Computed values

## GeF4 (I-43m), at 3 GPa
MACE-MPA-0+D3(BJ) (machine-learned potential) results
average volume per atom: 14.8 Å^3/atom
lab value: GeF4 (I-43m) at ambient pressure: volume = 16.50 Å³/atom (diffraction)

## chalcopyrite AgInS2 (I-42d), -4.5% biaxial strain in the (001) plane
DFT-PBEsol results
average volume per atom: 23.2 Å^3/atom
lab value: unstrained AgInS2 (I-42d): volume = 24.16 Å³/atom (diffraction)

## Cr2MnFeN (P4/mmm)
DFT-r2SCAN results
average volume per atom: 11.6 Å^3/atom

## CaSc5Pt6 (Cmmm)
DFT-r2SCAN results
average volume per atom: 18.2 Å^3/atom